Calculated properties

| formula | symmetry | system | theory | remark | result | expt. |
|---|---|---|---|---|---|---|
| cotunnite-type CaH2 | - | - | r2SCAN | - | volume per atom 11.8 Å^3/atom | volume = 12.25 Å³/atom (150 K, diffraction) |
| Ca3Ga2As4 | Pnnm | - | r²SCAN + spin-orbit coupling | The undoped crystal's own electrons and holes change the coefficient by 10 μV/K or more up to 10¹⁸ per cm³ at 600 K and up to 10¹⁹ at 900 K, and the second set's often at heavier doping and lower temperature too. Those values, of which some even have their sign reversed, hang on the gap, and on giving electrons and holes the same relaxation time. r2SCAN usually makes a gap too narrow. HSE06 gives these bands a gap of 0.77 eV | Seebeck tensor component Saa at 600 K without doping 139 μV/K; Seebeck tensor component Saa at 900 K without doping 174 μV/K; intrinsic Sbb(300 K) -369 μV/K | - |
| Mg6Rh5 | #71 | - | r2SCAN | - | Rh-4d N(EF) per eV per Rh atom 0.63 | - |
| Ba2PbCeO6 | R-3 | - | HSE06 | - | theoretical minimum direct band gap 3.69 eV; theoretical band-gap energy (incl. SOC) 3.57 eV; theoretical Eg^dir (with SOC) 3.57 eV | - |
| Ti7Rh4Ir2B8 | #6 | - | r2SCAN | - | ⟨V_Bader⟩(Ti) 8.6 Å^3; ⟨V_Bader⟩(Rh) 16.3 Å^3; ⟨V_Bader⟩(Ir) 18.2 Å^3; ⟨V_Bader⟩(B) 9.0 Å^3 | - |
| Cu2GeTe3 | #44 | +2% biaxial strain in the (010) plane | HSE06 | - | volume per atom 27.8 Å^3/atom | - |
| SrCaCu2F8 | I-4 | - | r²SCAN and HSE06 | - | piezoelectric stress coefficient e33 maximized over crystal orientation 0.10 C/m2; maximum d33 over all directions 2.5 pC/N; max. shear d coefficient 13.1 pC/N; absolute value of the hydrostatic piezoelectric charge coefficient 0.0 pC/N; longitudinal g_max 35.0 mV m/N; (k_t²)_max 0.1 % | - |
| La6P2TeS3 | #12 | - | r²SCAN+rVV10 | - | worst-axis ρ0λ 30.2 ×10⁻¹⁶ Ω m² | - |
| InTaSe2 | P-6m2 | - | r2SCAN | - | In-site Vzz 12.4 ×10²¹ V/m²; indium electric field gradient (EFG) asymmetry parameter 0.00; In quadrupolar coupling magnitude 231 MHz; highest In NQR frequency 38.5 MHz; Ta-site Vzz -10.8 ×10²¹ V/m²; tantalum electric field gradient (EFG) asymmetry parameter 0.00 | - |
| monoclinic HfO2 | #14 | defect pair of a N interstitial and F on the O site (N(i)–F(O)) | PBE0 | F_O–N_i(-2) can rearrange into a lower defect; F_O–N_i can rearrange into a lower defect | (0/−2) thermodynamic transition level above the valence band edge 3.69 eV | - |
| Rb2LiPbBr5 | #36 | - | r²SCAN+rVV10 | - | electron effective mass mn* (density of states) 2.0 m_0; 300 K effective density of conduction-band states NC 7.3e+19 cm^-3; energy separation to the next conduction band 0.00 eV; hole effective mass mp* 1.6 m_0; hole density-of-states effective mass 2.6 m_0; effective density of states in the valence band at 300 K 1.1e+20 cm^-3 | - |
| Cu2HfTe3 | #11 | - | rVV10 | - | volume per atom 26.3 Å^3/atom | Cu2HfTe3 (C2/m): volume = 24.42 Å³/atom (diffraction) |
| cubic GaAs | - | As-site vacancy (V(As)), in the growth that favours it most | r²SCAN with HSE06 band edges | - | E_form (EF at midgap) 2.77 eV | - |
| Tb6FeBi2 | #189 | - | r²SCAN+rVV10 | - | Fe-site Vzz 2.25 ×10²¹ V/m²; iron electric field gradient (EFG) asymmetry parameter 0.21; Bi-site Vzz -4.86 ×10²¹ V/m²; bismuth electric field gradient (EFG) asymmetry parameter 0.47; Bi quadrupolar coupling magnitude 49.6 MHz; highest Bi NQR frequency 8.12 MHz | - |
| GaBN2 | P3m1 | - | LDA | - | formation energy -0.99 eV per atom | - |
| NiAgSn2(0001) surface | #164 | no spin | r²SCAN+rVV10 | - | E_vac − EF 4.11 eV | - |